- Fe4P6ON12 (I-43m): r²SCAN m$_{e}$* 11.00 m₀
- In4AsN2P (Cm): HSE06 cell volume per atom 21 A^3/atom
- ordered YTe$_{0.5}$Se$_{0.5}$ (P6$_{3}$/mmc): r2SCAN+rVV10 unscreened plasma frequency 2.45 eV, rms band velocity at the Fermi level 4.76 ×10⁵ m/s, resistivity–mean free path product (ρλ) 42.5 ×10⁻¹⁶ Ω m², minimum plasma frequency 1.77 eV, maximum Drude plasma frequency 2.73 eV, ρλ product along the best axis 35.8 ×10⁻¹⁶ Ω m²
- Rb2MoO4 (Pnma): r²SCAN band gap pressure coefficient 11.9 meV/GPa, calculated dE_g/d ln V -0.26 eV, calculated derivative of the smallest direct gap with respect to ln V -0.26 eV, B 21.7 GPa
- TiVO4 (Pmn21): r2SCAN+U magnetic ordering (Curie) temperature 30 K, T$_{MF}$ 41 K, asymptotic Curie temperature 41 K, spin-wave bandwidth 33 meV, spin-wave stiffness 62 meV Å², exchange stiffness constant 0.37 pJ/m
- C$_{22}$H$_{36}$N$_{4}$O$_{12}$ (P$\bar{1}$): HSE06 calculated lowest direct bandgap 4.26 eV, calculated E$_{gap}$ with SO coupling 4.24 eV
- SrN2Br2 (C2/m): r2SCAN+rVV10 hole effective mass m$_{h}$* at 2° from [100] 4.5 m₀, hole effective mass along the b axis 5.1 m₀, valence-band hole effective mass at an angle of 2° to the reciprocal axis c* 34 m₀
- AlPSe$_{3}$Te (P1): PBEsol+D3 minimum optical phonon frequency ω$_{min}$ at the Γ point (imaginary modes negative) 57.65 cm^-1
- Zr2CrNi9 (P4/mmm): r²SCAN cell volume per atom 12 A^3/atom
- ZrS (P4/nmm), +1.6% biaxial strain in the (110) plane: r²SCAN (remark: doubtful) average electron speed at the Fermi level 4.617 10⁵ m/s
- NSiZr$_{2}$ (P6$_{3}$/mmc): anisotropic Eliashberg theory in r2SCAN anisotropic Eliashberg T$_{c}$ (r2SCAN, with any spin-orbit correction) 6.9 K
- AlSiO3 (P-31m), -2% uniaxial strain along [1-100]: HSE06 calculated bandgap energy 6.8 eV
- AuCu$_{3}$S$_{2}$ (P1): r2SCAN + SOC (remark: The undoped crystal's own electrons and holes change the coefficient by 10 μV/K or more up to 10¹⁸ per cm³ at 600 K and up to 10¹⁹ at 900 K, and the second set's often at heavier doping and lower temperature too. Those values, of which some even have their sign reversed, hang on the gap, and on giving electrons and holes the same relaxation time. r2SCAN usually makes a gap too narrow. HSE06 gives these bands a gap of 1.12 eV) thermoelectric power of the undoped crystal along its least conducting principal axis at 300 K 272 μV/K, thermoelectric power of the undoped crystal along its least conducting principal axis at 600 K 23 μV/K, thermoelectric power of the undoped crystal along its least conducting principal axis at 900 K -43 μV/K
- ordered Sn$_{0.25}$Ge$_{0.75}$O$_{2}$ (Immm): r²SCAN B/G 1.87, longitudinal acoustic velocity 7.91 km s⁻¹, transverse speed of sound 4.42 km s⁻¹, average sound velocity 4.92 km s⁻¹, Debye temperature 680 K, minimum lattice thermal conductivity 2.0 W/(m K)
- AlGa$_{3}$Zn$_{3}$ (P6$_{3}$/m): r²SCAN lightness (L*) 98, a* 0.00, b* coordinate in CIELAB colour space 0.00, CIELAB chroma C* 0.00
- LaSeSn(100) surface (I4/mmm), 4.2 Å thick: HSE06 WF 4.6 eV
- Sb$_{3}$Y (Pmm2): r2SCAN+rVV10 lightness (L*) 80, a* -1, b* coordinate in CIELAB colour space -2, CIELAB chroma C* 3
- AuCoCuNi$_{2}$ (P4mm), (001) plane strained biaxially by +0.8%: PBEsol a 2.670 Å, unit-cell parameter c 16.83 Å, ρ 12.09 g/cc, nearest-neighbor distance averaged over all atoms 2.486 Å, shortest Au–neighbor distance in the first coordination shell 2.666 Å, largest Au–ligand distance in the first coordination shell 2.710 Å
- AuBa$_{2}$Pt (Amm2): r2SCAN, harmonic max. phonon freq. (r2SCAN) 117 cm^-1, lowest cell-doubling phonon frequency (r2SCAN, negative if imaginary) 29 cm^-1, first phonon band gap edge ratio from r2SCAN (upper/lower, 1 when there is no gap) 1, RMS displacement of Pt along one axis at 0 K (r2SCAN) 0.04261 Å, ⟨F⟩_Pt (r²SCAN) 33 N/m, RMS displacement of Pt along one axis at 298 K (r2SCAN) 0.136 Å
- O1-NiO$_{2}$ (P$\bar{3}$m1), -1.6% strain applied along the [1$\bar{1}$00] axis: HSE06+D3 a 2.731 Å, ρ 5.009 g/cc, nearest-neighbor distance averaged over all atoms 1.836 Å, shortest Ni–neighbor distance in the first coordination shell 1.836 Å, largest Ni–ligand distance in the first coordination shell 1.845 Å, mean transverse strain ε$_{trans}$ 0.503 %
- Sb$_{2}$Se$_{3}$(021) surface (P2$_{1}$/c), top layer 2 Se, then Sb, from the bulk band edges: HSE06 valence band maximum below the vacuum level 6.1 eV; vs lab value: Sb2Se3 (orthorhombic, Pbnm setting, Pnma): surface ionisation energy 5.13 eV ((100) face, XPS valence band edge and secondary electron cut-off)
- Ga$_{2}$InSb$_{3}$ (Pmm2): PET-MAD-S 1.6 (machine-learned potential) compression modulus 45 GPa
- BiPPbSr$_{2}$ (P2$_{1}$/m): r2SCAN + SOC electronic band gap at the r2SCAN+SOC level 0.19 eV
- BaIn$_{3}$Zn (I$\bar{4}$m2): HISS minimum optical phonon frequency ω$_{min}$ at the Γ point (imaginary modes negative) 35.87 cm^-1